First-principles data

tetragonal TiBeAs [#129] | r2SCAN | density 5.38 g/cm³ | cohesive energy 4.21 eV/atom | states at Fermi level 0.54 per eV per atom
B2 ScRh [Pm-3m] | PBEsol (remark: doubtful: differences from other cells or methods may come from unequal k-meshes, smearings or other settings) | mean linear thermal expansion coefficient at 300 K 8.634 10⁻⁶/K | mean Grüneisen parameter at 300 K 1.677
tetragonal BaC$_2$ [#123] | r2SCAN | density 4.41 g/cm³ | cohesive energy 5.68 eV/atom [observed: BaC2 (I4/mmm): density = 3.9 g/cm³ (X-ray density)]
monoclinic Li$_4$ZrTiO$_6$ [#13] | r2SCAN | density 3.90 g/cm³ | energy above competing phases 15 meV/atom | cohesive energy 5.71 eV/atom
monoclinic AuCuAl$_2$ [#10] | PBEsol (remark: without LO-TO splitting) | highest zone-center phonon 361 cm-1
TlAuS2 [I-42d] | r2SCAN with spin-orbit coupling | inversion energy by r2SCAN (negative if inverted) -1.43 eV
BaHgO2 [R-3m], -1% biaxial strain in the (0001) plane | PBE0@PBE | theoretical band gap 4.6 eV
orthorhombic WMoO$_6$ [#29] | r2SCAN+U | density 5.79 g/cm³
monoclinic Sn$_4$Sb$_3$ [#12] | phonons alone in r2SCAN, at 300 K | mean free path of electrons at 300 K in r2SCAN 6.2 nm
monoclinic In$_2$Hf$_3$O$_9$ [#5] | r2SCAN+U | magnetic moment 0.0 μB/atom
rhombohedral LaRh(BO$_3$)$_2$ [#148] | r2SCAN+rVV10 | formation energy -2.5 eV/atom
tetragonal ZnMnN$_2$ [#122] | r2SCAN | density 5.48 g/cm³ | cohesive energy 3.79 eV/atom | states at Fermi level 0.347 per eV per atom
rock-salt AgCl [#225], P21/m starting geometry | MACE-MPA-0 (machine-learned potential) | volume 22 Å³/atom [observed: volume = 21.33 Å³/atom (diffraction)]
cubic TaWTiRu [#216], at the lattice parameters of TaWMoRu | PBEsol | resistivity at 300 K 10 μΩ cm
cubic K$_2$HgI$_4$ [#227] | r2SCAN+rVV10 | density 4.18 g/cm³ | energy above competing phases 54 meV/atom | cohesive energy 2.26 eV/atom [observed: K2HgI4 (phase not stated): density = 4.29 g/cm³ (298 K)]
cubic Rb$_2$PdF$_6$ [#225] | HSE06 | volume 18 Å³/atom [observed: volume = 17.48 Å³/atom (diffraction)]